Simulation summary

When Cd₃Nb(H₂PO₃)₈·4H₂O (P1, No. 1) is calculated with r2SCAN+rVV10 (remark: the magnetic order is undecided), the net moment is 0.0 μB per atom.
When ScYRb₂Se₄ (P2/m, No. 10) (+1.2% uniaxial strain along [001]) is calculated with r2SCAN, the volume is 29 Å³ per atom.
Experimentally, TiFe (Pm-3m) has a volume of 13.18 Å³/atom (diffraction). When TiFe (Pm-3m) is calculated with B3LYP, the volume is 13 Å³ per atom.
When Ag₂Ba₂Br (R3̄m, No. 166) is calculated with r2SCAN+rVV10, the plasma frequency is 3.21 eV, the rms Fermi velocity is 4.36 ×10⁵ m/s, the resistivity times mean free path is 22.7 ×10⁻¹⁶ Ω m², the lowest plasma frequency is 2.14 eV, the highest plasma frequency is 3.63 eV and the resistivity times mean free path along best axis is 18.6 ×10⁻¹⁶ Ω m².
We ran r2SCAN on Zn₂Ir (Pnma, No. 62) and found that its mean Bader basin volume (Ir) is 19.1 Å³ and its mean Bader basin volume (Zn) is 11.0 Å³.
We ran r2SCAN on Au₆RhLi₄Si₆ (Im3̄m, No. 229) and found that its density is 9.31 g/cm³, its energy above competing phases is 94 meV/atom, its cohesive energy is 3.84 eV/atom and its states at Fermi level is 0.22 per eV per atom.
When the (100) surface of MgZnSe2 (Pmn21) (6.1 Å film) is calculated with HSE06, the surface ionization energy is 6.5 eV.
We ran r2SCAN+rVV10 on TaTiO₄ (001) (P2₁/c, No. 14) (10.1 Å film) and found that its surface ionization energy is 4.4 eV.